First-principles data

At the r²SCAN level, CuSnIrS4 (space group Imma) shows a bulk modulus K of 96 GPa.
According to r²SCAN, the Pd-Cu compound PdCu<sub>5</sub> (space group C2/m) has a bulk modulus K of 167 GPa.
At the r²SCAN level, the yttrium platinum germanide YPtGe<sub>2</sub> (space group Cmcm) shows a bulk modulus K of 114 GPa.
According to r²SCAN, BaV<sub>2</sub>SiO<sub>8</sub> (space group P-3) has a bulk modulus K of 41 GPa.
According to r2SCAN+U+rVV10, CsMoBr6 (space group R-3m, No. 166) has a bulk modulus K of 16 GPa.
According to r²SCAN, the Fe-Co-Al compound FeCo<sub>4</sub>Al (space group C2/m) has a bulk modulus K of 180 GPa.
According to r2SCAN+rVV10, lithium selenoindate (space group Pna2<sub>1</sub>) has a bulk modulus K of 35 GPa.
According to r²SCAN, the strontium zinc germanide SrZnGe<sub>2</sub> (space group Cmcm) has a bulk modulus K of 57 GPa.
According to r²SCAN, CaTiSeO<sub>6</sub> (space group P-31c) has a bulk modulus K of 119 GPa.
According to HSEsol, Reuss's bound, as under hydrostatic pressure, lithium azide (space group C2/m) has a bulk modulus K of 33 GPa. Experimentally, it has a bulk modulus of 19.1 GPa (equation of state).
According to r²SCAN, CuZnF5 (space group P21/c) has a bulk modulus K of 56 GPa.
According to r²SCAN, Na2Te4O9 (space group P-1) has a bulk modulus K of 31 GPa.
At the r²SCAN level, YScSi<sub>2</sub>O<sub>7</sub> (space group C2) shows a bulk modulus K of 155 GPa.
At the vdW-DF3-opt2 level, MnWO4 (space group P2/c) shows a bulk modulus K of 134 GPa. Measurements on it find a bulk modulus of 131 GPa (single crystal, high-pressure single-crystal diffraction of Macavei and Schulz).
At the r²SCAN level, the tantalum phosphide Ta<sub>2</sub>P (space group Pnnm) shows a bulk modulus K of 233 GPa.
According to r2SCAN0, NbN (space group Fm-3m) has a bulk modulus K of 354 GPa. Experimentally, it has a bulk modulus of 319 GPa (on a polycrystal).